{"compound": "cubic Sr₃SnS₄", "space_group": "No. 221", "method": "r²SCAN", "net moment [μB/atom]": 0.00}
{"compound": "Zr2HfN3", "space_group": "P-3m1", "method": "MACE-MPA-0 (machine-learned potential)", "energy of formation [eV/atom]": -1.78}
{"compound": "BaZnSbH", "space_group": "P3m1", "method": "r²SCAN", "calculated Kane energy of the transition across the least direct gap [eV]": 10.64, "calculated height of the onset of absorption above the band gap [eV]": 0.27}
{"compound": "trigonal Li₃BrCl₂", "space_group": "No. 164", "method": "r²SCAN", "volume [Å³/atom]": 18.0}
{"compound": "shandite-type Ni₃Pb₂Se₂", "space_group": "No. 166", "method": "PET-OMAD-S (machine-learned potential)", "shear modulus (Hill average) [GPa]": 24.45, "Young's modulus (Hill average) [GPa]": 64.86, "elastic constant C11 [GPa]": 86.07, "elastic constant C12 [GPa]": 47.88, "elastic constant C13 [GPa]": 49.50, "elastic constant C33 [GPa]": 96.30}
{"compound": "RaFe2S4", "space_group": "I422", "method": "r²SCAN", "volume [Å³/atom]": 26.0}
{"compound": "tetragonal CuO", "space_group": "No. 131", "method": "r2SCAN+rVV10", "energy of formation [eV/atom]": -0.79, "experiment": "CuO (C2/c): formation enthalpy = -38.5 kcal/mol (291 K)"}
{"compound": "2H-WTe₂", "system": "sheet, number of layers: 2", "method": "RPBE", "calculated band gap [eV]": 0.98, "experiment": "WTe2 (1T' monolayer, Pmn21): band gap = 0.06 eV (monolayer, film, ARPES)"}
{"compound": "tetragonal BaO2", "space_group": "I4/mmm", "system": "at 10 GPa", "method": "GGA-PBEsol", "mean electron mass [m_e]": 0.53}
{"compound": "SBr2", "space_group": "Cc", "method": "rev-vdW-DF2", "density [g/cm³]": 3.61}
{"compound": "tetragonal AgAuBr₂", "space_group": "No. 111", "method": "r2SCAN+rVV10", "density [g/cm³]": 7.15, "energy above competing phases [meV/atom]": 42, "cohesive energy [eV/atom]": 2.74}
{"compound": "trigonal Ra₂PdPt", "space_group": "No. 164", "method": "r²SCAN", "density [g/cm³]": 9.55, "energy above competing phases [meV/atom]": -1, "cohesive energy [eV/atom]": 3.81, "states at Fermi level [per eV per atom]": 0.21}
{"compound": "orthorhombic PbBrF", "space_group": "No. 62", "method": "r2SCAN with spin-orbit coupling", "spin splitting at the valence edge in r2SCAN [meV]": 0.000, "Rashba coefficient of the valence edge in r2SCAN [eV Å]": 0.00, "spin splitting at the conduction edge in r2SCAN [meV]": 0.000, "Rashba coefficient of the conduction edge in r2SCAN [eV Å]": 0.00, "valley splitting of the valence edge in r2SCAN [meV]": 0.000}
{"compound": "trigonal Ti₂TcO₆", "space_group": "No. 162", "method": "r2SCAN+U", "energy of formation [eV/atom]": -2.73}
{"compound": "tetragonal TiSiC₂", "space_group": "No. 115", "method": "PET-OMat-S (machine-learned potential)", "shear modulus (Hill average) [GPa]": 49.49, "Young's modulus (Hill average) [GPa]": 135.5, "elastic constant C11 [GPa]": 327.6, "elastic constant C12 [GPa]": 50.22, "elastic constant C13 [GPa]": 128.7, "elastic constant C33 [GPa]": 286.9}
{"compound": "tetragonal NbP", "space_group": "No. 109", "system": "under 12 GPa pressure", "method": "PET-OMAD-S (machine-learned potential)", "elastic constant C44 [GPa]": 103.3, "Poisson's ratio (Hill average)": 0.296, "longitudinal speed of sound in a polycrystal [km/s]": 7.320, "transverse speed of sound in a polycrystal [km/s]": 3.937, "elastic Debye temperature [K]": 534.6, "experiment": "NbP (tetragonal non-centrosymmetric, I41md) at ambient pressure: C44 = 109 GPa (single crystal, 77 K, ultrasound pulse-echo)"}
{"compound": "cubic Cs₂NaHoF₆", "space_group": "No. 225", "method": "GGA-PBE", "energy of formation [eV/atom]": -3.34}
{"compound": "trigonal NaBF₄", "space_group": "No. 152", "method": "r²SCAN", "net moment [μB/atom]": 0.00}
{"compound": "mackinawite (FeS)", "space_group": "No. 129", "method": "r²SCAN", "remark": "or more", "hole mass in the heaviest direction [mₑ]": 50}
{"compound": "rock-salt TiC", "system": "under 9 GPa pressure", "method": "DFT-LDA", "density of states within about 0.2 eV of the Fermi level [states/eV per atom]": 0.143}
{"compound": "LiLa2Co6", "space_group": "I41/amd", "method": "GGA-PBE", "density [g/cm³]": 7.67, "energy above competing phases [meV/atom]": 73, "cohesive energy [eV/atom]": 4.45, "states at Fermi level [per eV per atom]": 1.42}
{"compound": "tetragonal perovskite PbTiO₃", "system": "-2.4% (001) biaxial strain", "method": "GGA-PBEsol", "energy relative to the unstrained cell [meV/atom]": 4.492, "mean in-plane stress, positive in tension [GPa]": -2.546}
{"compound": "tetragonal Zr₂FeH₂", "space_group": "No. 139", "method": "r²SCAN", "density [g/cm³]": 6.50, "energy above competing phases [meV/atom]": 76, "cohesive energy [eV/atom]": 4.51, "states at Fermi level [per eV per atom]": 0.41}
{"compound": "cubic PrPd₂Bi", "space_group": "No. 225", "method": "r²SCAN", "remark": "4f moments left out", "net moment [μB/atom]": 0.00}